First-principles data

| crystal | space group | system | method | remark | result | lab value |
|---|---|---|---|---|---|---|
| YCu3V4O12 | C2/m | - | hybrid DFT (HSE06) | - | computed lowest direct bandgap 0.81 eV | - |
| LaRuSbO | P4/nmm | - | DFT (r2SCAN) | - | avg. Im ε_inter for λ from 800 to 2500 nm 5.8 | - |
| CaAg2O4 | I4_1/a | Li replacing Ca | r2SCAN with HSE06 band edges | further charges may be stable | PL band width W(300 K) for electron capture by the 0 state 0.27 eV | - |
| LaPdPtGe2 | P4/nmm | - | DFT (r2SCAN) | - | unscreened Drude plasma energy 4.40 eV; lowest principal unscreened plasma frequency 2.18 eV; lowest plasmon energy 13.09 eV; localized surface plasmon resonance quality factor −ε_1/ε_2 at 633 nm 0.29; solar absorptivity of the opaque material 42 %; fraction of daylight transmitted by a 10-nm-thick film 39 % | - |
| Mg3Ir8Ge4 | Pm-3m | - | DFT (r2SCAN) | - | net magnetic moment μ 0.00 Bohr magnetons per atom | - |
| Cr4O2SeS | Pm | - | DFT (r2SCAN) | - | enthalpy of formation -1.26 eV atom⁻¹ | - |
| CaCuSb | P6_3/mmc | - | DFT (r2SCAN) | - | r.m.s. amplitude of thermal vibration of Ca along the c-axis at T = 298 K 0.102 Å; root-mean-square displacement of calcium perpendicular to the c axis at 298 K 0.106 Å; r.m.s. amplitude of thermal vibration of Cu along the c-axis at T = 298 K 0.153 Å; root-mean-square displacement of copper perpendicular to the c axis at 298 K 0.093 Å; r.m.s. amplitude of thermal vibration of Sb along the c-axis at T = 298 K 0.111 Å; root-mean-square displacement of antimony perpendicular to the c axis at 298 K 0.079 Å | - |
| MgZrCoIn | P4_2/mmc | - | DFT (r2SCAN) | - | density of states within about 0.4 eV of the Fermi energy 0.728 states/eV per atom; spin polarization around the Fermi energy -0.18 %; maximum atom-resolved spin moment 1.573 μ_B | - |
| Sr6Mn2Fe2O13 | Cmmm | - | r2SCAN+U | - | net magnetic moment μ 0.00 Bohr magnetons per atom | - |
| C12H17NO4S | P2_1 | - | r2SCAN+rVV10 shifted to the HSE06 gap | - | index of refraction for b-polarized light (589 nm) 1.64; index of refraction at 589 nm for light polarized 25° from the c-axis 1.72; refractive index at 589 nm in a direction 23° from the a axis 1.78 | - |
| Ba3Al2Si2 | Immm | - | DFT (r2SCAN) | - | spectral width of the hyperbolic regime 0.30 eV; avg. Im ε_inter for λ from 800 to 2500 nm 9.5 | - |
| Au(001)/rock salt-structured LiF(001) stack | - | - | r2SCAN+rVV10 | this method failed a lab check: a work of adhesion's change between two substrates | interfacial work of separation 0.41 J/m²; min(W_sep, 2γ_metal) 0.41 J/m²; contact angle (CA) 135 degrees | - |
| CrRh3As4 | Pm | - | DFT (r2SCAN) | - | volume scaling exponent of the magnetic moment 2.00; modulus of hydrostatic compression 141 GPa | - |
| cubic GeTe | Fm-3m | - | hybrid DFT (HSE06) | - | computed lowest direct bandgap 0.46 eV; computed band-gap energy (incl. SOC) 0.31 eV | GeTe (amorphous): optical gap = 0.5 eV (300 K, photon energy where absorption coefficient is 100 cm-1, optical absorption) |
| LaRu2PdGa4 | R-3m | - | DFT (r2SCAN) | - | density of states at the Fermi energy 0.53 per eV per atom | - |
| rhombohedral selenium | R-3 | - | DFT (LDA) | - | atomic volume 23.5 Å³ per atom | volume = 27.51 Å³/atom (diffraction) |